When rock-salt cadmium telluride is calculated with DFT-PBEsol, the volume is 27.1 Å³/atom. Experiment gives CdTe (F-43m) a volume of 34.01 Å³/atom (diffraction).
We ran DFT-r2SCAN on orthorhombic Ca2PdPtZn (space group Imm2) and found that its states at the Fermi level per eV per atom of its element (Ca 3d) is 0.33, its states at the Fermi level per eV per atom of its element (Pd 4d) is 0.11, its states at the Fermi level per eV per atom of its element (Pt 5d) is 0.14 and its states at the Fermi level per eV per atom of its element (Zn 3d) is 0.008.
When Ga3AlPAs3 (space group Amm2) is calculated with DFT-HSE06, the calculated band gap is 1.73 eV.
When monoclinic VCrB2 (space group C2/m) is calculated with DFT-r2SCAN, the density of states within about 0.4 eV of the Fermi level is 0.534 states/eV per atom.
We ran r2SCAN+rVV10 on monoclinic PtSnS4 (space group P2/m) and found that its formation energy is -0.50 eV/atom.
We ran r2SCAN+rVV10 on K6OBr2Cl2 (space group C2/m) and found that its quadrupole coupling size (Br) is 13.7 MHz, its highest NQR line (Br) is 7.65 MHz, its field gradient Vzz (Cl) is 0.92 ×10²¹ V/m², its field gradient's asymmetry (Cl) is 0.13, its quadrupole coupling size (Cl) is 1.82 MHz and its highest NQR line (Cl) is 0.912 MHz.
When AuGa on ZnO(10-10) is calculated with r2SCAN with HSE06 band edges (remark: this method failed its lab check), the electron barrier is -0.08 eV and the hole barrier is 2.58 eV.
We ran DFT-r2SCAN on D019 MoRh3 (space group P63/mmc) and found that its reflectance (450 nm) is 73 %, its reflectance (550 nm) is 68 %, its reflectance (633 nm) is 67 % and its reflectance (650 nm) is 67 %.
We ran DFT-r2SCAN on BaIrIn (space group P21/c) and found that its states at the Fermi level per eV per atom of its element (Ba 5d) is 0.29, its states at the Fermi level per eV per atom of its element (Ir 5d) is 0.40, its states at the Fermi level per eV per atom of its element (In 5s) is 0.034 and its states at the Fermi level per eV per atom of its element (In 5p) is 0.46.
We ran r2SCAN+rVV10 on monoclinic NaLiIn2I4 (space group P2/m) and found that its field gradient Vzz (Na) is 0.108 ×10²¹ V/m², its field gradient's asymmetry (Na) is 0.76, its quadrupole coupling size (Na) is 0.272 MHz, its highest NQR line (Na) is 0.149 MHz, its field gradient Vzz (Li) is 0.007 ×10²¹ V/m² and its field gradient's asymmetry (Li) is 0.23.
We ran r2SCAN shifted to the HSE06 gap on tetragonal Pr2Pd2O5 (space group P42/m) (remark: 4f levels left out) and found that its onset of direct absorption at 1 per μm is 3.13 eV, its calculated onset above band gap is 0.25 eV, its onset of direct absorption at 10 per μm is 3.41 eV, its direct absorption at 589 nm is 0.00 per μm and its efficiency of an ideal solar cell 0.5 μm thick by direct absorption is 3.2 %.
We ran MACE-MPA-0+D3(BJ) (machine-learned potential) on monoclinic Sr2Sc2O2S3 (space group C2/m) and found that its shear modulus (Hill average) is 38.39 GPa, its Young's modulus (Hill average) is 96.14 GPa, its Poisson's ratio (Hill average) is 0.252, its longitudinal speed of sound in a polycrystal is 5.511 km/s, its transverse speed of sound in a polycrystal is 3.173 km/s and its elastic Debye temperature is 392.9 K.
We ran DFT-r2SCAN on SrCu(TeO3)2 (space group C2/c) and found that its elastic constant (C44) is 41.6 GPa, its elastic constant (C55) is 26.8 GPa, its elastic constant (C66) is 14.6 GPa, its elastic constant (C15) is 7.9 GPa, its elastic constant (C25) is 4.8 GPa and its elastic constant (C35) is 10.3 GPa.
When tetragonal Nb2TiCN2 (space group I4/mmm) is calculated with PET-OMat-S (machine-learned potential) (remark: without LO-TO splitting), the highest zone-center phonon is 732 cm-1.
We ran DFT-r2SCAN on a neutral N vacancy in beta-NaFeO2-type magnesium silicon nitride (Wyckoff position 4a at (0.05, 0.6, 0.36), N-rich limit) and found that its formation energy is 5.76 eV.
We ran DFT-r2SCAN on trigonal TiTa3In2C2 (space group P3m1) and found that its mean interband ε2 from 800 to 2500 nm is 29.